MgSe (space group P-43m) | r2SCAN+rVV10 | bulk modulus B0: 25 GPa [experiment: MgSe (Fm-3m): bulk modulus 62.8 GPa (powder, energy-dispersive X-ray diffraction under pressure)]
NaAgCdGeSe4 (space group No. 82), uniaxial strain ∥ [100]: +1%, transverse dimensions constant | DFT (PBEsol) | lowest zone-center optical phonon frequency (negative if imaginary): 22.64 cm-1
Sc2TiIr5B2 (space group No. 127) | r2SCAN meta-GGA | total magnetic moment per atom: 0.00 μB per atom
BaCd4Ge3 (space group No. 123) | r2SCAN meta-GGA | ρ_calc: 6.83 g/cc | energy above the convex hull of competing phases: 29 meV per atom | N(EF): 0.24 per eV per atom
Na2InPuBr8 (space group No. 10) | r2SCAN+rVV10 | formation energy from the elements: -1.53 eV/atom
low-temperature GeS2 (space group No. 43), absolute temperature 600 K | r2SCAN+rVV10 | median phonon group velocity (heat-carrying modes, κ_max direction): 1.4 km/s | median phonon scattering time for heat-carrying modes in the direction of best heat conduction: 2.7 ps
LaMgMnGe2 (space group No. 119) | r2SCAN meta-GGA | interband ε2 averaged over 800–2500 nm: 25
MnTaWO6 (space group No. 102) | r2SCAN+U shifted to the HSE06 gap | long-wavelength index of refraction: 2.46 | electronic part of the relative permittivity (εel): 6.03 | optical constant n at 589 nm: 2.90 | double refraction at long wavelengths: 0.101 | optical anisotropy Δn (589 nm): 0.507 | direct absorption edge (α = 1 μm⁻¹): 1.78 eV
Sr3WO6 (space group Cc), holes | HSE06 hybrid DFT (remark: The holes are so heavy that they may hop rather than move in bands, which the calculation assumes) | maximum PF/τ at room temperature: 1.3 ×10¹⁰ W/(m K² s) | maximum PF/τ at 600 K: 1.5 ×10¹⁰ W/(m K² s) | maximum PF/τ at 900 K: 1.9 ×10¹⁰ W/(m K² s)
NbAuZn (space group No. 107) | r2SCAN meta-GGA | imaginary part of the interband dielectric function at 0.5 eV: 23 | imaginary part of the interband dielectric function at 0.75 eV: 58 | imaginary part of the interband dielectric function at 1 eV: 48 | imaginary part of the interband dielectric function at 1.25 eV: 28 | imaginary part of the interband dielectric function at 1.5 eV: 22 | imaginary part of the interband dielectric function at 2 eV: 18
Cu2GaScS4 (space group No. 121), fixed Cu2GaAlS4 cell | r2SCAN meta-GGA (remark: without LO-TO splitting) | highest phonon wavenumber at q = 0 (without LO–TO splitting): 413 cm-1
VZn (space group Cmme) | r2SCAN meta-GGA | bulk modulus B0: 145 GPa
Bi5SbSe3Te6 (space group No. 8) | rev-vdW-DF2 (remark: doubtful: the gap is so narrow that the bands may be inverted) | electron band mass: 0.10 mₑ
Ti3S4 (space group No. 65) | r2SCAN meta-GGA | μ0M: 0.002 T | spin polarization P at the Fermi energy: 0.0 %
Hf3Zr3CoGa2 (space group No. 189) | r2SCAN meta-GGA | site-averaged Zr spin moment (incl. induced contributions): 0.26 Bohr magnetons | site-averaged Co spin moment (incl. induced contributions): 0.13 Bohr magnetons
Li2HgSiSe2Te2 (space group No. 42), +3.6% shear, axes [010] and [100] | DFT (PBEsol) (remark: without LO-TO splitting) | highest phonon wavenumber at q = 0 (without LO–TO splitting): 401 cm-1
Li2H4O2BrI (space group Pmm2) | r2SCAN meta-GGA | maximum distance from Li to its first-shell neighbors: 2.049 angstrom
BN (space group No. 216), Mg dopant on a B site complexed with an O dopant on a N site (Mg_B–O_N) | r2SCAN meta-GGA (remark: at or just beyond a band edge in HSE06) | (0/2−) transition level above the valence band: 5.32 eV
V4GaGeC2 (space group No. 187) | PET-OMat-S (machine-learned potential) | C44: 143.9 GPa | VRH Poisson's ratio: 0.221 | polycrystalline longitudinal elastic wave velocity vl: 7.111 km/s | transverse wave speed cT in a polycrystalline solid: 4.254 km/s | Debye temperature ΘD from the average sound velocity: 613.0 K
TaAu5 (space group No. 123) | r2SCAN meta-GGA | intraband plasma frequency: 6.00 eV | rms Fermi velocity ⟨v_F²⟩^(1/2): 7.25 ×10⁵ m/s | product of resistivity and mean free path: 11.0 ×10⁻¹⁶ Ω m² | lowest plasma frequency ωp: 4.98 eV | ħω_p (max): 6.45 eV | ρ0λ along the best axis: 9.39 ×10⁻¹⁶ Ω m²
BiSbSe3 (space group No. 62) | r2SCAN+rVV10 | convex hull distance ΔE_hull: 13 meV per atom | cohesive energy (E_coh): 3.04 eV/atom | ρ_calc: 6.35 g/cc | spin-orbit-corrected formation energy per atom: -0.292 eV/atom
AlNbO4 (001) (C2/m) deposited on ZrO2 (111) (Fm-3m) | r2SCAN+rVV10 | interface separation energy: 1.54 J m-2 | closest atomic contact across the interface: 2.02 angstrom | interfacial dipole energy: 0.23 eV
Ca2FeAlPO3 (space group P4/nmm), Al and Ca on each other's sites, charge: 0 | r2SCAN meta-GGA | defect formation energy E_form of a closely spaced antisite pair: 4.27 eV
TaN (10-10) (P-62m) deposited on InF3 (0001) (R-3c) | r2SCAN+rVV10 (remark: this method failed a lab check: work of separation) | interface separation energy: 2.08 J m-2